Within DFT-r2SCAN, Ba₂Zn₃Al in Fmmm, orthorhombic is found to have an energy above the convex hull of 61 meV/atom, an energy of cohesion of 2.21 eV/atom, a density of states at the Fermi energy of 0.82 per eV per atom, a γ_bare of 11.58 mJ/(mol K²) and a density ρ of 4.69 g/cm^3.

ThIr in Cmcm, orthorhombic was studied in DFT-r2SCAN, where its energy above the convex hull equals 0.0 meV/atom, its energy of cohesion equals 7.62 eV/atom, its density of states at the Fermi energy equals 0.59 per eV per atom, its γ_bare equals 2.76 mJ/(mol K²), its density ρ equals 15.02 g/cm^3 and its formation energy with SOC equals -1.083 eV/atom. Measurements on it find a Sommerfeld coefficient of 4.8 mJ/(mol K²) (from the heat capacity).

Within DFT-r2SCAN, PdAu3Zn8 in P1 is found to have an energy above the convex hull of 82 meV/atom, an energy of cohesion of 2.36 eV/atom, a density of states at the Fermi energy of 0.25 per eV per atom, a γ_bare of 7.2 mJ/(mol K²), a density ρ of 10.55 g/cm^3 and a formation energy with SOC of -0.189 eV/atom.

K₂ZrOsO₆ in Fm-3m, cubic was studied in DFT-r2SCAN, where its energy above the convex hull equals 0.0 meV/atom, its energy of cohesion equals 5.48 eV/atom, its density of states at the Fermi energy equals 0.32 per eV per atom, its γ_bare equals 7.5 mJ/(mol K²), its density ρ equals 5.88 g/cm^3 and its formation energy with SOC equals -2.234 eV/atom.

Within DFT-r2SCAN, Sr₂Ag₃GaGe₄ in P-4m2, tetragonal is found to have an energy above the convex hull of 63 meV/atom, an energy of cohesion of 3.37 eV/atom, a density of states at the Fermi energy of 0.30 per eV per atom, a γ_bare of 7.1 mJ/(mol K²) and a density ρ of 6.62 g/cm^3.

Ag₃Sn₄ in C2/m, monoclinic was studied in DFT-r2SCAN, where its energy above the convex hull equals 108 meV/atom, its energy of cohesion equals 2.99 eV/atom, its density of states at the Fermi energy equals 0.35 per eV per atom, its γ_bare equals 5.81 mJ/(mol K²), its density ρ equals 8.08 g/cm^3 and its formation energy with SOC equals 0.110 eV/atom.

K3Pu2O5F2 in I4/mmm was studied in DFT-r2SCAN, where its energy above the convex hull equals 101 meV/atom, its energy of cohesion equals 5.02 eV/atom, its density of states at the Fermi energy equals 0.93 per eV per atom, its γ_bare equals 26.3 mJ/(mol K²), its density ρ equals 5.86 g/cm^3 and its formation energy with SOC equals -2.986 eV/atom.

LaCe₃Sm₂N₆ in C2/m, monoclinic was studied in DFT-r2SCAN, where its energy above the convex hull equals 5 meV/atom, its density of states at the Fermi energy equals 0.54 per eV per atom, its γ_bare equals 15.1 mJ/(mol K²), its density ρ equals 7.89 g/cm^3 and its net magnetic moment excluding Sm 4f moments equals 0.00 μB per formula unit.

Within DFT-r2SCAN, PtCu₁₂Au₃ in P4/mmm, tetragonal is found to have an energy above the convex hull of 0.0 meV/atom, an energy of cohesion of 3.99 eV/atom, a density of states at the Fermi energy of 0.23 per eV per atom, a γ_bare of 8.6 mJ/(mol K²), a density ρ of 12.48 g/cm^3 and a formation energy with SOC of -0.084 eV/atom.

Ni₆SnTeSe in I4mm, tetragonal was studied in DFT-r2SCAN, where its energy above the convex hull equals 28 meV/atom, its energy of cohesion equals 4.18 eV/atom, its density of states at the Fermi energy equals 0.55 per eV per atom, its γ_bare equals 11.70 mJ/(mol K²), its density ρ equals 8.69 g/cm^3 and its formation energy with SOC equals -0.182 eV/atom.

Within DFT-r2SCAN, TaV5Ru6 in Cmmm is found to have an energy above the convex hull of 49 meV/atom, an energy of cohesion of 6.07 eV/atom, a density of states at the Fermi energy of 1.02 per eV per atom, a γ_bare of 28.9 mJ/(mol K²), a density ρ of 10.38 g/cm^3 and a formation energy with SOC of -0.312 eV/atom.

Within DFT-r2SCAN, Pd₅SbAs in P4/mmm, tetragonal is found to have an energy above the convex hull of 13 meV/atom, an energy of cohesion of 4.10 eV/atom, a density of states at the Fermi energy of 0.67 per eV per atom, a γ_bare of 10.99 mJ/(mol K²), a density ρ of 10.53 g/cm^3 and a formation energy with SOC of -0.396 eV/atom.

NiPt3Ge2 in Ibam was studied in DFT-r2SCAN, where its energy above the convex hull equals 64 meV/atom, its energy of cohesion equals 5.24 eV/atom, its density of states at the Fermi energy equals 0.19 per eV per atom, its γ_bare equals 2.70 mJ/(mol K²), its density ρ equals 14.77 g/cm^3 and its formation energy with SOC equals -0.298 eV/atom.

Within DFT-r2SCAN, ScZrPtGa in Amm2, orthorhombic is found to have an energy above the convex hull of 66 meV/atom, an energy of cohesion of 5.52 eV/atom, a density of states at the Fermi energy of 0.68 per eV per atom, a γ_bare of 6.40 mJ/(mol K²), a density ρ of 8.74 g/cm^3 and a formation energy with SOC of -0.951 eV/atom.

GdRh₂Si₂ in I4/mmm, tetragonal was studied in DFT-r2SCAN, where its energy above the convex hull equals 0.0 meV/atom, its energy of cohesion equals 6.02 eV/atom, its density of states at the Fermi energy equals 0.25 per eV per atom, its γ_bare equals 2.90 mJ/(mol K²) and its density ρ equals 8.48 g/cm^3. As measured, GdRh2Si2 (I4/mmm) has a Sommerfeld coefficient of 4 mJ/(mol K²) (roughly, in the antiferromagnetic phase, below 5 K, from the heat capacity, on a single crystal).

BaPd₂InSn in P4/nmm, tetragonal was studied in DFT-r2SCAN, where its energy above the convex hull equals 31 meV/atom, its energy of cohesion equals 3.88 eV/atom, its density of states at the Fermi energy equals 0.44 per eV per atom, its γ_bare equals 5.25 mJ/(mol K²), its density ρ equals 7.86 g/cm^3 and its formation energy with SOC equals -0.697 eV/atom.

cherepanovite (RhAs) was studied in DFT-r2SCAN, where its energy above the convex hull equals 23 meV/atom, its energy of cohesion equals 4.68 eV/atom, its density of states at the Fermi energy equals 0.43 per eV per atom, its γ_bare equals 2.02 mJ/(mol K²) and its density ρ equals 9.46 g/cm^3. Experimentally, it has a density of 9.72 g/cm³ (cherepanovite).

Within DFT-r2SCAN, MgTi₂C in P6₃/mmc, hexagonal is found to have an energy above the convex hull of 30 meV/atom, an energy of cohesion of 5.21 eV/atom, a density of states at the Fermi energy of 0.63 per eV per atom, a γ_bare of 5.96 mJ/(mol K²) and a density ρ of 3.54 g/cm^3.

MnCo₄Ga₃ in R-3m, rhombohedral was studied in DFT-r2SCAN, where its energy above the convex hull equals 0.0 meV/atom, its energy of cohesion equals 4.04 eV/atom, its density of states at the Fermi energy equals 0.44 per eV per atom, its γ_bare equals 8.40 mJ/(mol K²) and its density ρ equals 8.84 g/cm^3.

Within DFT-r2SCAN, Mg₂Co₂Si in P4/mbm, tetragonal is found to have an energy above the convex hull of 101 meV/atom, an energy of cohesion of 3.62 eV/atom, a density of states at the Fermi energy of 0.73 per eV per atom, a γ_bare of 8.60 mJ/(mol K²) and a density ρ of 4.53 g/cm^3.

Within DFT-r2SCAN, V₂Mn₂Fe₂GeSi in P-4m2, tetragonal is found to have an energy above the convex hull of 52 meV/atom, an energy of cohesion of 4.48 eV/atom, a density of states at the Fermi energy of 0.06 per eV per atom, a γ_bare of 1.20 mJ/(mol K²) and a density ρ of 7.90 g/cm^3.

Ba₄CmIr₃O₁₂ in C2/m, monoclinic was studied in DFT-r2SCAN, where its energy above the convex hull equals 0.0 meV/atom, its energy of cohesion equals 5.55 eV/atom, its density of states at the Fermi energy equals 0.35 per eV per atom, its γ_bare equals 0.99 ×10⁻⁴ k_B/K per atom, its density ρ equals 8.71 g/cm^3 and its net magnetisation equals 0.00 μB per formula unit.

La₆Ir₃Sn in P2₁/m, monoclinic was studied in DFT-r2SCAN, where its energy above the convex hull equals 19 meV/atom, its energy of cohesion equals 5.60 eV/atom, its density of states at the Fermi energy equals 0.69 per eV per atom, its γ_bare equals 16.4 mJ/(mol K²), its density ρ equals 8.31 g/cm^3 and its formation energy with SOC equals -0.754 eV/atom.

MgHf₂In₅ in Pbam, orthorhombic was studied in DFT-r2SCAN, where its energy above the convex hull equals 49 meV/atom, its energy of cohesion equals 3.49 eV/atom, its density of states at the Fermi energy equals 0.37 per eV per atom, its γ_bare equals 6.96 mJ/(mol K²), its density ρ equals 9.18 g/cm^3 and its formation energy with SOC equals -0.190 eV/atom.